compound  space group  case  functional  remark  result  experimental value
Al4Ge3SiSe4  Pm, No. 6  -  HSE06 hybrid DFT  -  computed E_gap 1.5 eV  -
Na2LiBiBr6 (sodium lithium bismuth bromide)  R3, No. 146  -  r2SCAN+rVV10  -  formation energy per atom -1.4 eV atom⁻¹  -
HfVO4 (hafnium vanadium oxide)  C2/m, No. 12  -  r2SCAN+U  -  density 6.25 g/cm3; energy relative to the most stable decomposition products 48 meV per atom  -
Sr-Pd-In compound Sr3Pd6In2  Im-3m, No. 229  -  r2SCAN meta-GGA  -  volume per atom 23 Å³ per atom  -
Y2AlSnC (yttrium aluminum tin carbide)  P4/mmm, No. 123  -  r2SCAN meta-GGA  -  bulk resistivity times mean free path along the axis where the product is largest 21.5 ×10⁻¹⁶ Ω m²  -
scheelite-type hafnium germanate  -  -  PBE0  -  incompressibility 239 GPa  bulk modulus 242 GPa (high-pressure angle-dispersive powder X-ray diffraction)
Rb3InH6 (rubidium indium hydride)  Cmc2_1, No. 36  -  r2SCAN meta-GGA  -  hull distance 61 meV per atom; E_coh 2.00 eV atom⁻¹; density 2.69 g/cm3  -
ordered K0.2Na0.8Br  R-3m, No. 166  -  DFT (PBEsol)  -  incompressibility 20 GPa  -
MnTi4Se8 (manganese titanium selenide)  C2/m, No. 12  -  r2SCAN meta-GGA  -  stiffness coefficient c44 46.1 GPa; stiffness coefficient c55 25.1 GPa; stiffness coefficient c66 26.6 GPa; stiffness coefficient c15 -0.5 GPa; stiffness coefficient c25 -5.6 GPa; stiffness coefficient c35 3.3 GPa  -
Y4Ge3S12  R3c, No. 161  -  r2SCAN meta-GGA  -  hull distance 20 meV per atom; E_coh 4.78 eV atom⁻¹; density 3.86 g/cm3  -
Fm-3m Ag(100) deposited on P-6m2 TaN(10-10)  -  -  r2SCAN+rVV10  -  work of separation 1.77 J m-2; shortest interatomic distance across the interface 2.28 Å; contact potential difference Φ(Ag) − Φ(TaN) -1.19 eV  -
L21 Pd2TiIn  -  double counting: fixed, kelvin: 600  PBEsol+DMFT at 600 K with a fixed double counting  -  smaller of the magnetic-ion shares of the valence and conduction band edge states in DMFT, taken as 0 when no gap exists or a wide band sets it 0.00 %  -
MAX-phase Zr2InN(10-10)  -  -  r2SCAN meta-GGA  -  specific surface energy 1.5 J m-2  -
Si31C33  P3m1, No. 156  -  r2SCAN meta-GGA  -  formation energy per atom -0.2 eV atom⁻¹  -
La-Ni-Zn compound LaNi4Zn2  I4/mmm, No. 139  -  r2SCAN meta-GGA  -  imaginary part of the interband dielectric function at 0.5 eV 69; imaginary part of the interband dielectric function at 0.75 eV 46; imaginary part of the interband dielectric function at 1 eV 52; imaginary part of the interband dielectric function at 1.25 eV 46; imaginary part of the interband dielectric function at 1.5 eV 34; imaginary part of the interband dielectric function at 2 eV 20  -
stannite copper cadmium germanium sulfide(1 1 0)  -  terminated by a half-occupied layer of Cu over S  r2SCAN meta-GGA  -  scalar surface stress ½ Tr f (positive if tensile) 0.0 N/m  -
LiBi(BO3)2  R-3, No. 148  -  HSE06 hybrid DFT  -  computed E_gap 3.2 eV  -
CuSO4  C2/c  -  r2SCAN meta-GGA  -  m*_DOS (electrons) 18 mₑ; effective density of states for electrons at T = 300 K 1.9e+21 cm^-3; CB1–CB2 separation within the CBM spin channel 3.42 eV; effective mass (holes) 6.4 mₑ; valence band DOS mass 8.1 mₑ; hole effective density of states (Nv) at 300 K 5.7e+20 cm^-3  -
KPO2H2  C2/c, No. 15  substitutional As on the P site (AsP), 1 in 4  HSE06 hybrid DFT  -  lattice constant a 7.410 Å; cell length b 7.493 Å; lattice constant c 7.257 Å; doped-site bond distance d_avg, averaged over the 4 nearest neighbours 1.588 Å; per-atom volume change ΔV/V_0 0.962 %  -
TlCu6O8Br  Fm-3m, No. 225  -  HSE06 hybrid DFT  -  maximum magnitude of the atomic-sphere moment μ(Cu) 0.72 Bohr magnetons  -
In2Al2As3Sb  Amm2, No. 38  -  AFQMC  -  E_coh 3.385 eV atom⁻¹  -
F-43m InP(110)/Ima2 Ba2In2O5(100) heterojunction  -  -  r2SCAN+rVV10 with HSE06 band edges  -  band offset VBM(InP) − VBM(Ba2In2O5) 1.39 eV; band offset CBM(InP) − CBM(Ba2In2O5) 0.59 eV  -
holmium orthoferrite perovskite  -  -  r2SCAN meta-GGA  4f moments left out  maximum atomic magnetic moment μ_max 3.80 Bohr magnetons; net magnetization 0.00 T; min(E_non-FM) − E_FM -280 meV per magnetic atom  ordered moment 7.25 μB (for Ho, 1.25 K), saturation magnetisation 0.00917 T (orthoferrite, weak net moment of canted antiferromagnet)
Au(111)/Sr-ended SrHfO3(010) interface  -  -  r2SCAN+rVV10  this method failed a lab check: a work of adhesion's change between two substrates  work of separation 0.79 J m-2; work of adhesion (lesser of the work of separation and twice the metal surface energy) 0.79 J m-2; Young contact angle θ_Y 111 deg  -
Ag-Ga compound Ag6Ga5  Cm, No. 8  -  r2SCAN meta-GGA  -  density 8.75 g/cm3; energy relative to the most stable decomposition products 56 meV per atom; E_coh 2.81 eV atom⁻¹; D(E_F) 0.34 per eV per atom  -
La2TiZnAs2O2  P-4m2  -  r2SCAN meta-GGA  -  lanthanum electric field gradient (V_zz) 6.07 ×10²¹ V/m²; EFG asymmetry parameter η at the La site 0.23; abs(C_Q) for La 30.2 MHz; La NQR frequency ν_NQR (highest line) 6.44 MHz; zinc electric field gradient (V_zz) 2.97 ×10²¹ V/m²; EFG asymmetry parameter η at the Zn site 0.01  -
Ba-Pd compound BaPd  Cmcm, No. 63  n-type carriers  r2SCAN + SOC  The undoped crystal's own electrons and holes change the coefficient by 10 μV/K or more up to 10²⁰ per cm³ at 300 K, up to 10²⁰ at 600 K and up to 10²¹ at 900 K, and the second set's often at heavier doping and lower temperature too. Those values, of which some even have their sign reversed, hang on the overlap, and on giving electrons and holes the same relaxation time  thermopower at 600 K for a doping level of 1e+18 cm⁻³ 21 μV/K; thermopower at 600 K for a doping level of 1e+19 cm⁻³ 19 μV/K; thermopower at 600 K for a doping level of 1e+20 cm⁻³ 5 μV/K; thermopower at 600 K for a doping level of 1e+21 cm⁻³ -58 μV/K  -
kappa-phase Hf9V4S  -  -  r2SCAN meta-GGA  -  sulfur electric field gradient (V_zz) -3.17 ×10²¹ V/m²; EFG asymmetry parameter η at the S site 0.00; abs(C_Q) for S 5.33 MHz; S NQR frequency ν_NQR (highest line) 2.66 MHz  -
AgZnGaPo3(0 1 0)  Cm, No. 8  -  r2SCAN+rVV10  -  surface ionization energy 4.9 eV  -
Ca8AgN4 (calcium silver nitride)  I4/m, No. 87  -  r2SCAN meta-GGA  -  stiffness coefficient c16 6.4 GPa  -
Sc2TeS2(1 0 3)  Immm, No. 71  -  r2SCAN+rVV10  -  specific surface energy 0.6 J m-2  -
K2MnCl2F4  I4/mmm, No. 139  -  r2SCAN+U  -  net magnetization 0.3 μ_B/atom  -